r2SCAN, quasi-harmonic to first order, at constant pressure, with the electrons' part, if any gives niobium tin carbide MAX phase (Nb2SnC) a heat capacity at constant pressure at 300 K (r2SCAN) of 87.2 J/(mol K).

r2SCAN, quasi-harmonic to first order, at constant pressure, with the electrons' part, if any predicts that Zn3V2O8 (Cmce) has a heat capacity at constant pressure at 300 K (r2SCAN) of 250 J/(mol K).

r2SCAN, quasi-harmonic to first order, at constant pressure, with the electrons' part, if any gives CuBe₃AlO₅ (P6₃mc, no. 186) a heat capacity at constant pressure at 300 K (r2SCAN) of 151 J/(mol K).

r2SCAN, quasi-harmonic to first order, at constant pressure, with the electrons' part, if any gives spinel zinc gallate (ZnGa2O4) (Fd3̄m, no. 227) a heat capacity at constant pressure at 300 K (r2SCAN) of 133.0 J/(mol K).

r2SCAN+rVV10, quasi-harmonic to first order, at constant pressure, with the electrons' part, if any predicts that Al₂GeTe (I4̄2d, no. 122) has a heat capacity at constant pressure at 300 K (r2SCAN) of 90.8 J/(mol K).

r2SCAN, quasi-harmonic to first order, at constant pressure, with the electrons' part, if any gives DyYbMg₆ (P4/mmm, no. 123) a heat capacity at constant pressure at 300 K (r2SCAN) of 196.8 J/(mol K).

r2SCAN, quasi-harmonic to first order, at constant pressure, with the electrons' part, if any predicts that Hf₃RhO (Cmcm, no. 63) has a heat capacity at constant pressure at 300 K (r2SCAN) of 120.0 J/(mol K).

r2SCAN, quasi-harmonic to first order, at constant pressure, with the electrons' part, if any gives orthorhombic perovskite yttrium scandate (YScO3) a heat capacity at constant pressure at 300 K (r2SCAN) of 99.5 J/(mol K).

r2SCAN, quasi-harmonic to first order, at constant pressure, with the electrons' part, if any predicts that Sc₅Si₂Te₂ (Cmcm, no. 63) has a heat capacity at constant pressure at 300 K (r2SCAN) of 216.0 J/(mol K).

r2SCAN, quasi-harmonic to first order, at constant pressure, with the electrons' part, if any predicts that MoCoSi (Pnma, no. 62) has a heat capacity at constant pressure at 300 K (r2SCAN) of 66.3 J/(mol K).

In experiments on NiS (phase not stated), the heat capacity is 47.1 J/(mol K) (298.15 K). r2SCAN, quasi-harmonic to first order, at constant pressure, with the electrons' part, if any predicts that nickel(II) sulfide (NiS) (Fm3̄m, no. 225) has a heat capacity at constant pressure at 300 K (r2SCAN) of 47.2 J/(mol K).

r2SCAN, quasi-harmonic to first order, at constant pressure, with the electrons' part, if any predicts that FeSiB (C2/m, no. 12) has a heat capacity at constant pressure at 300 K (r2SCAN) of 54.9 J/(mol K).

Experimentally, HfO2 (P21/c) has a heat capacity of 60.3 J/(mol K) (298.15 K, evaluated compilation). r2SCAN, quasi-harmonic to first order, at constant pressure, with the electrons' part, if any predicts that monoclinic HfO2 (P21/c) has a heat capacity at constant pressure at 300 K (r2SCAN) of 57.3 J/(mol K).

r2SCAN, quasi-harmonic to first order, at constant pressure, with the electrons' part, if any gives La₂Al₂Ge₃ (C2/m, no. 12) a heat capacity at constant pressure at 300 K (r2SCAN) of 169.4 J/(mol K).

Measurements on SrHfO3 (Pnma) find a heat capacity of 103.9 J/(mol K) (300 K). r2SCAN, quasi-harmonic to first order, at constant pressure, with the electrons' part, if any gives strontium hafnate (SrHfO3) (Pnma, no. 62) a heat capacity at constant pressure at 300 K (r2SCAN) of 103.5 J/(mol K).

r2SCAN, quasi-harmonic to first order, at constant pressure, with the electrons' part, if any gives Sc₃MgRu₂ (P4/mmm, no. 123) a heat capacity at constant pressure at 300 K (r2SCAN) of 143.4 J/(mol K).

r2SCAN, quasi-harmonic to first order, at constant pressure, with the electrons' part, if any predicts that CaNiO₂ (R3̄m, no. 166) has a heat capacity at constant pressure at 300 K (r2SCAN) of 83.6 J/(mol K).

r2SCAN, quasi-harmonic to first order, at constant pressure, with the electrons' part, if any gives Zr₂InN (P6₃/mmc, no. 194) a heat capacity at constant pressure at 300 K (r2SCAN) of 90.0 J/(mol K).

r2SCAN, quasi-harmonic to first order, at constant pressure, with the electrons' part, if any gives Ca₃Ga₅ (Cmcm, no. 63) a heat capacity at constant pressure at 300 K (r2SCAN) of 196.8 J/(mol K).

r2SCAN, quasi-harmonic to first order, at constant pressure, with the electrons' part, if any gives Ba2NiWO6 (Fm-3m) a heat capacity at constant pressure at 300 K (r2SCAN) of 205 J/(mol K).

r2SCAN, quasi-harmonic to first order, at constant pressure, with the electrons' part, if any gives Mn₃TiN₄ (P4/mmm, no. 123) a heat capacity at constant pressure at 300 K (r2SCAN) of 166.4 J/(mol K).

r2SCAN, quasi-harmonic to first order, at constant pressure, with the electrons' part, if any gives MgMn₂As₂ (P3̄m1, no. 164) a heat capacity at constant pressure at 300 K (r2SCAN) of 120.5 J/(mol K).

When Ni2B (I4/mcm) is measured, the heat capacity is 63.6 J/(mol K) (298 K). r2SCAN, quasi-harmonic to first order, at constant pressure, with the electrons' part, if any gives dinickel boride (Ni2B) (I4/mcm, no. 140) a heat capacity at constant pressure at 300 K (r2SCAN) of 64.2 J/(mol K).

r2SCAN, quasi-harmonic to first order, at constant pressure, with the electrons' part, if any gives Li4ZrO4 (Cmcm) a heat capacity at constant pressure at 300 K (r2SCAN) of 167.4 J/(mol K).

r2SCAN, quasi-harmonic to first order, at constant pressure, with the electrons' part, if any predicts that Ti₂Pd₂Au (Cmcm, no. 63) has a heat capacity at constant pressure at 300 K (r2SCAN) of 124.5 J/(mol K).

r2SCAN, quasi-harmonic to first order, at constant pressure, with the electrons' part, if any predicts that NaV₂O₄ (Pmmn, no. 59) has a heat capacity at constant pressure at 300 K (r2SCAN) of 141.4 J/(mol K).

r2SCAN, quasi-harmonic to first order, at constant pressure, with the electrons' part, if any gives Y2Mo2C3 (C2/m) a heat capacity at constant pressure at 300 K (r2SCAN) of 140.0 J/(mol K).

r2SCAN, quasi-harmonic to first order, at constant pressure, with the electrons' part, if any predicts that Ti₂GeSi₃ (Pmma, no. 51) has a heat capacity at constant pressure at 300 K (r2SCAN) of 132.6 J/(mol K).

r2SCAN, quasi-harmonic to first order, at constant pressure, with the electrons' part, if any predicts that Sr2PbO4 (Pbam) has a heat capacity at constant pressure at 300 K (r2SCAN) of 152.6 J/(mol K).

r2SCAN, quasi-harmonic to first order, at constant pressure, with the electrons' part, if any predicts that LiZn₃ (Pnma, no. 62) has a heat capacity at constant pressure at 300 K (r2SCAN) of 97.6 J/(mol K).

r2SCAN, quasi-harmonic to first order, at constant pressure, with the electrons' part, if any predicts that BeGaAlGeN₄ (I4̄, no. 82) has a heat capacity at constant pressure at 300 K (r2SCAN) of 124.8 J/(mol K).

r2SCAN, quasi-harmonic to first order, at constant pressure, with the electrons' part, if any predicts that BiCdO₃ (R3, no. 146) has a heat capacity at constant pressure at 300 K (r2SCAN) of 107.5 J/(mol K).